[HSEsol] BeHg₃S₄ (space group P4̄3m): volume = 21.8 Å³/atom
[r2SCAN+rVV10] Zn₂OS (space group P2₁): density = 4.77 g/cm³, energy above competing phases = 41 meV/atom, cohesive energy = 3.60 eV/atom
[DFT (LDA)] CoNiFeCu (space group Pmm2), 1 + 1 superlattice: calculated band gap = 0.00 eV
[DFT-r2SCAN] Ca₃Mn₂N₄ (space group Pnna): electron effective mass = 11.00 m_e
[DFT-r2SCAN] Pd₄Au₃Pb (space group I4/mmm): plasma frequency = 5.29 eV, rms Fermi velocity = 6.93 ×10⁵ m/s, resistivity times mean free path = 12.9 ×10⁻¹⁶ Ω m², lowest plasma frequency = 5.04 eV, highest plasma frequency = 5.76 eV, resistivity times mean free path along best axis = 11.7 ×10⁻¹⁶ Ω m²
[DFT-r2SCAN] Ti₃Ge (space group Pm3̄n): elastic constant (C11) = 231 GPa, elastic constant (C12) = 77.2 GPa, elastic constant (C44) = 62.9 GPa
[r2SCAN+U] ZnTiV(PO₄)₃ (space group Cc): mean Bader basin volume (Zn) = 10.2 Å³, mean Bader basin volume (Ti) = 6.9 Å³, mean Bader basin volume (V) = 7.7 Å³, mean Bader basin volume (P) = 2.8 Å³, mean Bader basin volume (O) = 15.1 Å³
[DFT-HSE06] Si₄N₂O₅ glass, H_N, site average (remark: this method missed its lab check in oxides; a learned potential made the glass; HSE06 spreads holes too much in silica; only 1 of 6 sites gave a value): vertical level above valence band (charge -1 to 0) = 0.82 eV, vertical level below conduction band (charge -1 to 0) = 4.26 eV
[MS1] ScRuCoP₂ (space group I4̄m2): volume = 13.6 Å³/atom
[DFT-r2SCAN] LaScAl2O6 (space group P4/mmm), 1 + 1 superlattice: hole mass (harmonic mean over directions) = 0.861 m_e
[r2SCAN+rVV10] YAu3S3 (space group P63/mmc): calculated band gap = 0.16 eV
[r2SCAN+rVV10] C₈H₇KO₂Se (space group P2₁/c): bulk modulus = 14 GPa
[r2SCAN with spin–orbit coupling] Ag6Mo10O33 (space group P-1): valence spin splitting = 0.00 meV, valence spin splitting coefficient α = 0.00 eV Å, conduction spin splitting = 0.00 meV, conduction spin splitting coefficient α = 0.00 eV Å
[DFT-r2SCAN] non-crystalline W₇Si₂P (remark: a learned potential made the glass): density = 15.0 g/cm³
[PBEsol+D3(BJ)] BaCa2MgSi2O8 (space group P-3): calculated widest gap near the Fermi level = 5.128 eV, calculated gap between filled and empty levels = 5.128 eV
[DFT-HSE06] Li₂GeS₃ (space group Imm2): calculated band gap = 2.36 eV
[r2SCAN+rVV10] Na₂Ni(CN)₄·3H₂O (space group P1̄): elastic constant (C24) = -4.3 GPa, elastic constant (C25) = -0.6 GPa, elastic constant (C26) = 4.8 GPa, elastic constant (C34) = -0.7 GPa, elastic constant (C35) = 1.3 GPa, elastic constant (C36) = 0.4 GPa
[DFT-r2SCAN] Fe(IO₃)₃ (space group P6₃): isochoric specific heat at 298 K = 0.430 J/(g K)
[DFT (LDA)] GeSiC (space group Ima2): density of states within about 0.2 eV of the Fermi level = 0.384 states/eV per atom
[DFT-r2SCAN] GdIr₃B₂ (space group P6/mmm): nearest neighbours (Ir–B) = 2.19 Å, nearest neighbours (Gd–Gd) = 2.95 Å
[r2SCAN+rVV10] C6H8CuN6O8 (space group P21/c): volume = 8.8 Å³/atom [lab value: volume = 9.29 Å³/atom (293 K, diffraction)]
[DFT-r2SCAN] Mg₆RhPd (space group I4/mmm): volume = 18.6 Å³/atom
[r2SCAN+rVV10] Be₄SnS₄ (space group I4₁md): density = 3.25 g/cm³, energy above competing phases = 260 meV/atom, cohesive energy = 4.32 eV/atom, states at Fermi level = 0.10 per eV per atom
[DFT-r2SCAN] BaNbO(IO₃)₅ (space group Cc): quadrupole coupling size (Nb) = 10.0 MHz, highest NQR line (Nb) = 1.57 MHz
[DFT-r2SCAN] SrBe₂N₂ (space group I4/mcm): bulk modulus = 113 GPa
[RPA, on RPBE's structures] TiMo₇ (space group P4/mmm), (001) surface, sites: 1: adsorption energy of H in the RPA = -0.76 eV
[DFT-r2SCAN] Ca₂Pt₄ZnGe₃ (space group P4̄m2) (remark: elastically unstable): elastic constant (C11) = 142 GPa, elastic constant (C12) = 81.1 GPa, elastic constant (C13) = 119 GPa, elastic constant (C33) = 171 GPa, elastic constant (C44) = 36.0 GPa, elastic constant (C66) = -12.8 GPa
[the study of a defect (r2SCAN+rVV10, against HSE06's band edges)] NbS₂Br₂ (space group C2/m), Hᵢ: defect's formation energy in mid-gap, under the growth that favours it = 1.71 eV
[r2SCAN+rVV10] C₃₀H₂₀Cl₂ (space group P1̄): energy above hull = 180 meV/atom, cohesive energy = 5.38 eV/atom, density = 1.43 g/cm³
[DFT-r2SCAN] TiAl₂ (space group I4₁/amd), (101) surface, terminated by Al over Al, Al and Ti: tensile surface stress averaged over directions = 1.9 N/m
[r2SCAN+U shifted to the HSE06 gap] Ag2CoScF7 (space group Imma): onset of direct absorption at 1 per μm = 4.39 eV, calculated onset above band gap = 1.30 eV, onset of direct absorption at 10 per μm = 5.87 eV, direct absorption at 589 nm = 0.00 per μm, efficiency of an ideal solar cell 0.5 μm thick by direct absorption = 0.3 %
[DFT-HSE06] Ti₂VMoN₂ (space group Imm2), -1% uniaxial deformation along [001]: calculated band gap = 0.00 eV